{"compound": "Rb₂LaScSe₄", "space_group": "P2/m", "method": "HSE06", "calculated least direct gap [eV]": 2.53, "calculated band gap with spin-orbit coupling [eV]": 2.39, "calculated least direct gap with spin-orbit coupling [eV]": 2.41}
{"compound": "BaSc₂(P₂O₇)₂", "space_group": "P1̄", "method": "HSE06", "calculated least direct gap [eV]": 7.19, "calculated band gap with spin-orbit coupling [eV]": 7.14}
{"compound": "BaBeO₂", "space_group": "P3₁21", "method": "HSE06", "calculated least direct gap [eV]": 5.86, "calculated band gap with spin-orbit coupling [eV]": 5.77}
{"compound": "CuPtS₂", "space_group": "P2/m", "method": "r2SCAN+rVV10", "calculated least direct gap [eV]": 0.67}
{"compound": "WMoS₄", "space_group": "Pmma", "method": "HSE06+D3", "calculated least direct gap [eV]": 1.97, "calculated band gap with spin-orbit coupling [eV]": 1.20, "density [g/cm³]": 6.76, "energy above competing phases [meV/atom]": -2, "experiment": "Mo0.5W0.5S2 (alloy, P63/mmc): smallest direct gap = 1.86 eV (300 K, A exciton transition energy, exciton binding not added); WMoS4 (alloy, P63/mmc): band gap = 1.4 eV (photoluminescence at ambient conditions)"}
{"compound": "AgFeOSe", "space_group": "P4/nmm", "method": "HSE06", "calculated least direct gap [eV]": 1.35}
{"compound": "Ba2Y2Zn8O13", "space_group": "Cm", "method": "HSE06", "calculated least direct gap [eV]": 3.21, "calculated band gap with spin-orbit coupling [eV]": 3.21}
{"compound": "LaAsTe", "space_group": "Pnma", "method": "HSE06", "calculated least direct gap [eV]": 0.48, "calculated band gap with spin-orbit coupling [eV]": 0.39, "calculated least direct gap with spin-orbit coupling [eV]": 0.43}
{"compound": "TiPoO₄", "space_group": "Pnc2", "method": "r2SCANh", "calculated least direct gap [eV]": 4.04, "density [g/cm³]": 7.13}
{"compound": "C₃₀H₃₄P₂S₂", "space_group": "P1", "method": "HSE06", "calculated least direct gap [eV]": 2.77, "calculated band gap with spin-orbit coupling [eV]": 2.73}
{"compound": "chalcopyrite silver selenogallate", "space_group": "I4̄2d", "method": "HSE06", "calculated least direct gap [eV]": 1.44, "calculated band gap with spin-orbit coupling [eV]": 1.40, "experiment": "band gap = 1.83 eV, band gap = 1.83 eV"}
{"compound": "Tl₄PuSe₄", "space_group": "C2/m", "method": "HSE06", "calculated least direct gap [eV]": 0.93}
{"compound": "SrZn₂Sb₂", "space_group": "Pnma", "method": "HSE06", "calculated least direct gap [eV]": 0.61, "experiment": "SrZn2Sb2 (P-3m1): band gap = 0.27 eV (polycrystal, thermal gap from the Seebeck maximum)"}
{"compound": "Na₂Co(PO₄)F", "space_group": "P6₃/m", "method": "HSE06", "calculated least direct gap [eV]": 4.94}
{"compound": "distrontium silicate (Sr₂SiO₄)", "space_group": "Fddd", "method": "HSE06", "calculated least direct gap [eV]": 5.93, "calculated band gap with spin-orbit coupling [eV]": 5.67}
{"compound": "C₁₀H₈N₄", "space_group": "P1̄", "method": "HSE06", "calculated least direct gap [eV]": 3.15, "calculated band gap with spin-orbit coupling [eV]": 3.09}
{"compound": "K2AuBr7", "space_group": "I4/mmm", "method": "HSE06", "calculated least direct gap [eV]": 1.92, "calculated band gap with spin-orbit coupling [eV]": 1.74, "calculated least direct gap with spin-orbit coupling [eV]": 1.90}
{"compound": "Lu₂Zr₂O₇", "space_group": "C2/m", "method": "GW (G₀W₀@r2SCAN)", "calculated least direct gap [eV]": 6.52, "quasiparticle weight at valence top": 0.77, "quasiparticle weight at conduction bottom": 0.85, "calculated band gap with spin-orbit coupling [eV]": 6.14, "calculated least direct gap with spin-orbit coupling [eV]": 6.40}
{"compound": "Ag₂BeSnTe₄", "space_group": "I4̄2m", "method": "HSE06+D3", "calculated least direct gap [eV]": 0.40, "calculated band gap with spin-orbit coupling [eV]": 0.14, "density [g/cm³]": 6.19, "energy above competing phases [meV/atom]": 82}
{"compound": "Ba₂WRe₂O₁₂", "space_group": "C2/c", "method": "HSE06", "calculated least direct gap [eV]": 4.91}
{"compound": "MnPtF₆", "space_group": "R3̄", "method": "HSE06", "calculated least direct gap [eV]": 3.07}
{"compound": "LiLa2PuS5", "space_group": "Cmc21", "method": "HSE06", "calculated least direct gap [eV]": 1.70}
{"compound": "Ag₃BiTe₄", "space_group": "P1̄", "method": "HSE06", "calculated least direct gap [eV]": 0.61, "calculated band gap with spin-orbit coupling [eV]": 0.11}
{"compound": "MnSbO(BO3)", "space_group": "Pnma", "method": "r2SCAN+U", "calculated least direct gap [eV]": 2.79, "calculated band gap with spin-orbit coupling [eV]": 2.70}
{"compound": "InAlN₂", "space_group": "Pna2₁", "method": "HSE06", "calculated least direct gap [eV]": 2.78, "calculated band gap with spin-orbit coupling [eV]": 2.77, "experiment": "Al0.5In0.5N (alloy, wurtzite, P63mc): optical gap = 2.56 eV (film, sputtered on sapphire, degenerate n-type 10^20-10^21 cm-3, Burstein-Moss shifted)"}
{"compound": "Cu₇Ge₈Sb₅S₂₄", "space_group": "P1", "method": "HSE06", "calculated least direct gap [eV]": 1.74, "calculated band gap with spin-orbit coupling [eV]": 1.69}
{"compound": "zinc monoxide (ZnO)", "space_group": "P6₃/mmc", "method": "HSE06", "calculated least direct gap [eV]": 2.23, "experiment": "ZnO (wurtzite, P63mc): band gap = 3.2 eV"}
{"compound": "C6H15BrN2O4", "space_group": "P21", "method": "HSE06", "calculated least direct gap [eV]": 6.63, "calculated band gap with spin-orbit coupling [eV]": 6.62}
{"compound": "GdI₄", "space_group": "C2/m", "method": "r2SCAN+rVV10", "calculated least direct gap [eV]": 1.59, "calculated band gap with spin-orbit coupling [eV]": 1.42}
{"compound": "RbPuTeBr₂", "space_group": "Cmcm", "method": "HSE06", "calculated least direct gap [eV]": 1.19}
{"compound": "BaPd2F8", "space_group": "C2/m", "method": "HSE06", "calculated least direct gap [eV]": 3.23}
{"compound": "PtAuF6", "space_group": "P-1", "method": "HSE06", "calculated least direct gap [eV]": 2.39, "calculated band gap with spin-orbit coupling [eV]": 2.30}